At the r2SCAN level, cubic SrBa in No. 221 shows a c44 of 9.49 GPa, a ν (Hill average) of 0.268, a speed of sound (longitudinal, polycrystalline) of 2.341 km/s, a polycrystalline shear wave velocity of 1.318 km/s and a Debye temperature (elastic) of 111.2 K.
According to SevenNet-0+D3(BJ) (machine-learned potential), trigonal HfScSbO6 in No. 149 has a c44 of 82.46 GPa, a ν (Hill average) of 0.288, a speed of sound (longitudinal, polycrystalline) of 6.120 km/s, a polycrystalline shear wave velocity of 3.341 km/s and a Debye temperature (elastic) of 482.9 K.
According to PET-OMAD-S (machine-learned potential), tetragonal ZnSr4 in No. 139 has a c44 of 11.85 GPa, a ν (Hill average) of 0.212, a speed of sound (longitudinal, polycrystalline) of 2.983 km/s, a polycrystalline shear wave velocity of 1.803 km/s and a Debye temperature (elastic) of 170.9 K.
At the MACE-MPA-0 (machine-learned potential) level, rhombohedral AsNi2GaO6 in No. 146 (at the lattice parameters of SbNi2GaO6) shows a c44 of 24.34 GPa, a ν (Hill average) of 0.344, a speed of sound (longitudinal, polycrystalline) of 5.198 km/s, a polycrystalline shear wave velocity of 2.535 km/s and a Debye temperature (elastic) of 385.1 K.
According to PBEsol, rhombohedral InBiSe2 in No. 166 has a c44 of 38.69 GPa, a ν (Hill average) of 0.273, a speed of sound (longitudinal, polycrystalline) of 3.159 km/s, a polycrystalline shear wave velocity of 1.765 km/s and a Debye temperature (elastic) of 194.1 K.
At the r2SCAN level, tetragonal GaIn4N5 in No. 119 shows a c44 of 91.13 GPa, a ν (Hill average) of 0.314, a calculated Vickers hardness (empirical relation) of 9.479 GPa, a speed of sound (longitudinal, polycrystalline) of 5.858 km/s, a polycrystalline shear wave velocity of 3.049 km/s and a Debye temperature (elastic) of 414.4 K.
According to PET-MAD-S 1.6 (machine-learned potential), tetragonal Li4SSe in No. 123 has a c44 of 32.72 GPa, a ν (Hill average) of 0.167, a speed of sound (longitudinal, polycrystalline) of 5.860 km/s, a polycrystalline shear wave velocity of 3.705 km/s and a Debye temperature (elastic) of 476.0 K.
At the WC level, cubic Tl2SiCl6 in No. 225 shows a c44 of 13.95 GPa, a ν (Hill average) of 0.282, a speed of sound (longitudinal, polycrystalline) of 2.678 km/s, a polycrystalline shear wave velocity of 1.477 km/s and a Debye temperature (elastic) of 169.0 K.
At the PET-OMat-S (machine-learned potential) level, tetragonal Zn2Ni9Fe in No. 123 shows a c44 of 117.0 GPa, a ν (Hill average) of 0.304, a speed of sound (longitudinal, polycrystalline) of 5.665 km/s, a polycrystalline shear wave velocity of 3.008 km/s and a Debye temperature (elastic) of 447.1 K.
At the vdW-DF-cx level, cubic Pt in No. 225 shows a c44 of 75.49 GPa, a ν (Hill average) of 0.395, a speed of sound (longitudinal, polycrystalline) of 4.152 km/s, a polycrystalline shear wave velocity of 1.727 km/s and a Debye temperature (elastic) of 234.9 K. In the lab, it shows a C44 of 76.5 GPa (fcc), a Poisson's ratio of 0.39 (298 K), a longitudinal speed of sound of 3.96 km/s (298 K), a transverse speed of sound of 1730 m/s (293 K) and a Debye temperature of 225 K.
At the PET-OMat-S (machine-learned potential) level, tetragonal RbCs3Te2 in No. 115 shows a c44 of 3.40 GPa, a ν (Hill average) of 0.318, a speed of sound (longitudinal, polycrystalline) of 2.118 km/s, a polycrystalline shear wave velocity of 1.095 km/s and a Debye temperature (elastic) of 93.72 K.
According to PET-OMat-S (machine-learned potential), trigonal In2Ti6N in No. 164 (remark: doubtful: the cell is unstable against strain in DFT) has a c44 of 56.90 GPa, a ν (Hill average) of 0.285, a speed of sound (longitudinal, polycrystalline) of 5.674 km/s, a polycrystalline shear wave velocity of 3.110 km/s and a Debye temperature (elastic) of 406.5 K.
According to PET-OMat-S (machine-learned potential), hexagonal AuAgBa2P2 in No. 187 has a c44 of 27.20 GPa, a ν (Hill average) of 0.264, a speed of sound (longitudinal, polycrystalline) of 3.806 km/s, a polycrystalline shear wave velocity of 2.157 km/s and a Debye temperature (elastic) of 239.5 K.
At the SevenNet-0 (machine-learned potential) level, rhombohedral InLu3S6 in No. 146 shows a c44 of 27.93 GPa, a ν (Hill average) of 0.348, a speed of sound (longitudinal, polycrystalline) of 4.322 km/s, a polycrystalline shear wave velocity of 2.089 km/s and a Debye temperature (elastic) of 243.3 K.
According to PBEsol, rhombohedral Co3CaSiGe3O12 in No. 148 has a c44 of 84.57 GPa, a maximum local spin moment of 2.477 μ_B, a ν (Hill average) of 0.298, a speed of sound (longitudinal, polycrystalline) of 7.890 km/s, a polycrystalline shear wave velocity of 4.234 km/s and a Debye temperature (elastic) of 669.0 K.
At the PBEsol level, tetragonal ZnPd2Sc3 in No. 123 shows a c44 of 49.68 GPa, a free-carrier plasma energy averaged over all directions of 4.660 eV, a bare in-plane plasma frequency ω_p,ab of 5.251 eV, an intraband plasma frequency ω_p (E ∥ c) of 3.161 eV, a product of resistivity and electron mean free path, averaged over directions of 10.99 10⁻¹⁶ Ω m² and a ρλ perpendicular to the c-axis of 8.876 10⁻¹⁶ Ω m².
At the PET-OMAD-S (machine-learned potential) level, tetragonal ZnAuPtPd in No. 139 shows a c44 of 77.17 GPa, a ν (Hill average) of 0.378, a speed of sound (longitudinal, polycrystalline) of 3.951 km/s, a polycrystalline shear wave velocity of 1.751 km/s and a Debye temperature (elastic) of 239.6 K.
According to PBEsol, trigonal HgCdSTe in No. 156 has a c44 of 11.28 GPa, a ν (Hill average) of 0.369, a speed of sound (longitudinal, polycrystalline) of 3.171 km/s, a polycrystalline shear wave velocity of 1.443 km/s and a Debye temperature (elastic) of 156.6 K.
According to SevenNet-0 (machine-learned potential), CaMgPt2Al in I-4m2 has a c44 of 24.80 GPa, a ν (Hill average) of 0.396, a speed of sound (longitudinal, polycrystalline) of 4.039 km/s, a polycrystalline shear wave velocity of 1.674 km/s and a Debye temperature (elastic) of 207.5 K.
At the MACE-MPA-0 (machine-learned potential) level, trigonal Ba2BO3Br in No. 164 shows a c44 of 13.28 GPa, a ν (Hill average) of 0.306, a speed of sound (longitudinal, polycrystalline) of 3.790 km/s, a polycrystalline shear wave velocity of 2.004 km/s and a Debye temperature (elastic) of 239.1 K.
At the PBEsol level, Ag2ZnSnTe4 in I-4 shows a c44 of 22.05 GPa, a ν (Hill average) of 0.347, a speed of sound (longitudinal, polycrystalline) of 3.353 km/s, a polycrystalline shear wave velocity of 1.625 km/s and a Debye temperature (elastic) of 172.7 K.
According to PET-MAD-S 1.6 (machine-learned potential), hexagonal PbCdLa in No. 186 has a c44 of 34.05 GPa, a ν (Hill average) of 0.293, a speed of sound (longitudinal, polycrystalline) of 3.180 km/s, a polycrystalline shear wave velocity of 1.720 km/s and a Debye temperature (elastic) of 187.2 K.
According to PBEsol, LaFe2Pb in P63/mmc has a c44 of 27.92 GPa, a ν (Hill average) of 0.341, a speed of sound (longitudinal, polycrystalline) of 3.588 km/s, a polycrystalline shear wave velocity of 1.763 km/s and a Debye temperature (elastic) of 212.4 K.
At the PET-OMat-S (machine-learned potential) level, tetragonal SnZn2GeAs4 in No. 82 shows a c44 of 42.67 GPa, a ν (Hill average) of 0.250, a speed of sound (longitudinal, polycrystalline) of 4.350 km/s, a polycrystalline shear wave velocity of 2.511 km/s and a Debye temperature (elastic) of 284.1 K.